First-principles data

Task: estimate the DFT (r2SCAN) result for Cu4Si (I4/m).
Answer: volume 11.6 Å³/atom

Task: estimate the r2SCANh result for Cs₂OsO₂F₄ (C2/m).
Answer: volume 18.8 Å³/atom

Q: What does GFN1-xTB (tight binding) give for TaW₃Se₈ (P6̄m2) (-1% uniaxial strain along [11-20])?
A: The volume is 18.6 Å³/atom.

Q: What does DFT (PBEsol) give for Ir₂CuAl₄ (R3̄m)?
A: The volume is 14.6 Å³/atom.

Task: estimate the r2SCAN+SOC result for MgLu₂GeO₆ (R3) (-1.2% biaxial strain in the (0001) plane).
Answer: volume 10.9 Å³/atom

Q: What does DFT (r2SCAN) give for Ca₄YNi₈Si₂ (I4₁/a)?
A: The volume is 15.4 Å³/atom.

Task: estimate the PET-OMat-S (machine-learned potential) result for K2GaO2F (P-3m1).
Answer: volume 14.2 Å³/atom

Q: What does hybrid DFT (HSE06) give for BaSr₂ZrAl₂O₉ (P3̄m1) (-1% biaxial strain in the (0001) plane)?
A: The volume is 12.1 Å³/atom.

Q: What does DFT (PBEsol) give for RbBC (P63/mmc)?
A: The volume is 12.5 Å³/atom.

Q: What does DFT (r2SCAN) give for LaMgCuGa2 (I-4m2)?
A: The volume is 20.4 Å³/atom.

Q: What does r2SCAN+U give for ZnV₂WO₆ (R3)?
A: The volume is 11.1 Å³/atom.

Q: What does DFT (r2SCAN) give for AgBi₃O₆ (Cmc2₁)?
A: The volume is 14.9 Å³/atom.

Task: estimate the r2SCAN+rVV10 result for La2In3SnTe6 (C2/m).
Answer: volume 34.3 Å³/atom

Task: estimate the r2SCAN+rVV10 result for InSb₂S₄F (C2/m).
Answer: volume 22.8 Å³/atom

Q: What does r2SCAN+rVV10 give for Mg₂Sc₆C (Fm3̄m)?
A: The volume is 21.8 Å³/atom.

Task: estimate the DFT (r2SCAN) result for Rb₄HClBr₂ (P2/m) (-1% uniaxial strain along [001]).
Answer: volume 36.9 Å³/atom

Q: What does HISS give for NiAuAgIn (I4̄m2)?
A: The volume is 16.3 Å³/atom.

Task: estimate the r2SCAN+rVV10 result for TlOsCl₅ (P1̄).
Answer: volume 24.6 Å³/atom

Task: estimate the r2SCAN+rVV10 result for YSn₂TaN₄ (P1).
Answer: volume 17.4 Å³/atom

Q: What does DFT (r2SCAN) give for NbNi₃Si₂ (C2/m)?
A: The volume is 12.4 Å³/atom.

Task: estimate the rev-vdW-DF2 result for ScCl₃ (R3̄).
Answer: volume 25.6 Å³/atom
Experiment gives ScCl3 (R-3) a volume of 26.11 Å³/atom (293 K, diffraction).

Task: estimate the DFT (r2SCAN) result for YbIr₂Ge₂ (P4/nmm).
Answer: volume 17.8 Å³/atom

Q: What does DFT (r2SCAN) give for Li₂TlNpO₆ (R3)?
A: The volume is 12.1 Å³/atom.

Q: What does DFT (PBEsol) give for RuGe (Pm3̄m)?
A: The volume is 13.5 Å³/atom.

Task: estimate the DFT (r2SCAN) result for ordered CuCo₄In₂.₅Ga₀.₅ (I4/mmm).
Answer: volume 13.9 Å³/atom

Q: What does EAM (force field) give for TaAl2 (Fddd)?
A: The volume is 17.5 Å³/atom.

Task: estimate the SevenNet-0 (machine-learned potential) result for ordered Mg₂In₀.₅Ga₀.₅SbN₄ (Pm).
Answer: volume 13.9 Å³/atom

Q: What does EAM (force field) give for fcc Co?
A: The volume is 11.3 Å³/atom.
Experiment gives it a volume of 11.13 Å³/atom (diffraction).

Q: What does DFT (r2SCAN) give for Mg2Cd2ZnSe5 (Imm2)?
A: The volume is 26.5 Å³/atom.

Q: What does DFT (r2SCAN) give for Sc3CoIn3Ge2 (P-62m)?
A: The volume is 19.2 Å³/atom.

Q: What does DFT (r2SCAN) give for Mn₃Cr₉S₁₆ (R3m)?
A: The volume is 18.4 Å³/atom.

Task: estimate the hybrid DFT (HSE06) result for Bi₂CuO₄ (I4/mmm).
Answer: volume 13.6 Å³/atom
Experiment gives Bi2CuO4 (P4/ncc) a volume of 14.96 Å³/atom (30 K, diffraction).